## In3N4Y (space group Cmmm, #65)
LDA results
calculated band gap: 0.00 eV

## HgCl2 (space group Pnma)
r²SCAN+rVV10 results
net moment: 0.00 μB/atom

## KLaTi2O6 (space group Cmcm)
r²SCAN results
density: 4.79 g/cm³
energy above competing phases: 44 meV/atom
cohesive energy: 6.43 eV/atom

## cubic Mg2Si, -2.4% uniaxial strain along [111]
r²SCAN results
volume: 20.8 Å³/atom
observed: unstrained Mg2Si (Fm-3m): volume 21.34 Å³/atom (diffraction)

## AgRhS2 (space group C2/m)
r²SCAN, of the electrons alone, at long wavelengths results
refractive index: 3.809
birefringence: 0.332

## rock-salt HfN (space group Fm-3m, #225)
PW91 results
density of states within about 0.2 eV of the Fermi level: 0.304 states/eV per atom
mean Fermi velocity: 10.89 10⁵ m/s
Drude plasma energy (mean over directions): 9.290 eV
resistivity times mean free path, ρλ (mean over directions): 6.501 10⁻¹⁶ Ω m²
observed: HfN (Fm-3m): plasma energy 8.01 eV (film, 295 K, Drude-Lorentz fit to published optical spectra)

## FeK2S4Tc (space group P4222, #93)
r²SCAN+rVV10 results
density: 3.20 g/cm³
cohesive energy: 4.11 eV/atom
states at Fermi level: 0.562 per eV per atom

## L12 Pd3Ti
GGA-PBEsol results
mean Fermi velocity: 2.515 10⁵ m/s
shear modulus (Hill average): 102.3 GPa
Young's modulus (Hill average): 263.9 GPa
elastic constant C11: 307.3 GPa
elastic constant C12: 159.2 GPa
elastic constant C44: 127.1 GPa

## Al3As2P (space group P3m1, #156), at 3 GPa
GGA-PBEsol results
static permittivity: 10.9

## ClGaTe (space group Pnnm, #58), two-dimensional (2D) nanosheet, 1 layer
r²SCAN+D3(BJ) results
calculated smallest direct gap: 2.890 eV

## B2 AuMg (space group Pm-3m, #221), -0.8% uniaxial strain along [001]
EAM (force field) results
remark: without LO-TO splitting
top optical phonon: 256 cm-1

## Li8Ni15Sn4O27 (space group P1)
r²SCAN+U results
remark: the magnetic order is undecided
largest atomic moment: 1.69 μB
magnetisation: 0.05 T
lead of parallel spins over the best other order: -28 meV per magnetic atom

## BaHf2O6Pb (space group Fm-3m, #225)
HSE06 results
net moment: 0.00 μB/atom

## NiF3 (space group Fd-3m)
r²SCAN+U results
largest atomic moment: 1.11 μB
size of the spin polarisation at Fermi level: 100 %
lead of parallel spins over the best other order: 5 meV per magnetic atom

## Cu2WSe4 (space group I-42m)
r²SCAN+rVV10 results
volume: 23.5 Å³/atom

## Cl3In (space group P63/mmc, #194)
HSE06+D3 results
energy of formation: -1.18 eV/atom
observed: Cl3In (C2/m): formation enthalpy -128.4 kcal/mol (298 K)

## CsCl-type RhY
r²SCAN results
energy of formation: -0.87 eV/atom
observed: formation enthalpy -152 kJ/mol (298 K, high temperature calorimetry)

## MgCu2-type W2Zr, +1% biaxial strain in the (110) plane, other dimensions held
MACE-MPA-0 (machine-learned potential) results
energy relative to the unstrained cell: 5.920 meV/atom
mean in-plane stress, positive in tension: 4.934 GPa

## K5As2O4(N3)3 (space group Cm)
LDA results
density: 2.74 g/cm³

## BeH4O4P2 (space group I-42d, #122)
r²SCAN+rVV10 results
energy of formation: -1.42 eV/atom

## GaHSnSr (space group P3m1, #156)
GGA-PBEsol results
lattice constant a: 4.422 Å
lattice constant c: 5.017 Å
density: 5.415 g/cm³
mean distance to the nearest neighbour: 2.173 Å
shortest distance from Ga to its first shell of neighbours: 1.733 Å
longest distance from Ga to its first shell of neighbours: 1.733 Å
observed: a = 4.483, c = 5.191 Å (diffraction)

## C13P2Sr4 (space group P-3, #147)
r²SCAN+rVV10 results
least plasma energy over polarisations: 0.42 eV
share of sunlight that a flat surface absorbs: 62 %
plasmonic quality −ε1/ε2 at 633 nm: 0.00
reflectance at 633 nm: 13 %
transmittance of daylight through a film 10 nm thick: 83 %
contrast of the reflectance between polarisations at 633 nm: 6 points

## MgTe2Zn (space group P63mc, #186)
GGA-PBEsol results
density: 4.674 g/cm³
mean distance to the nearest neighbour: 2.671 Å
lattice constant a: 4.405 Å
lattice constant c: 14.58 Å
mean distance from the Te site to its 4 nearest neighbours: 2.711 Å

## B4O7Sr (space group Cm, #8)
r²SCAN results
bulk modulus: 107 GPa

## AgNO2 (space group Imm2, #44)
HSE06 results
calculated band gap: 2.66 eV

## CdLaLiSb2 (space group P3m1, #156)
r²SCAN results
static permittivity: 23.0

## Dy2O2Te (space group I4/mmm, #139), -0.75% biaxial strain in the (001) plane
GGA-PBE results
density of states within about 0.2 eV of the Fermi level: 2.612 states/eV per atom
spin polarisation near the Fermi level: -94.58 %
largest spin moment on one atom: 4.738 μB
energy relative to the unstrained cell: 1.301 meV/atom
mean in-plane stress, positive in tension: -1.315 GPa

## Y12Cu5Ga2 (space group Imm2)
r²SCAN results
density: 5.27 g/cm³
energy above competing phases: 43 meV/atom
cohesive energy: 4.18 eV/atom
states at Fermi level: 0.50 per eV per atom

## BGeLiSe4 (space group I-4, #82)
GGA-PBEsol results
lowest optical phonon at the zone centre (negative if imaginary): 68.77 cm⁻¹
mean lattice thermal conductivity at 300 K: 4.689 W/(m K)
lattice thermal conductivity across the c axis at 300 K: 4.410 W/(m K)
mean lattice thermal conductivity at 300 K with a single isotope of each element: 4.807 W/(m K)

## Cu2ZnI4 (space group I-4)
r²SCAN+rVV10 results
net moment: 0.00 μB/atom

## SrMo2N3 (space group Cmmm)
r²SCAN+rVV10 results
remark: the magnetic order is undecided
net moment: 0.00 μB/atom

## tetragonal CsO2 (space group I4/mmm)
r²SCAN results
resistivity times mean free path, ρλ (in the basal plane): 23.94 10⁻¹⁶ Ω m²
resistivity times mean free path, ρλ (along c): 8.230 10⁻¹⁶ Ω m²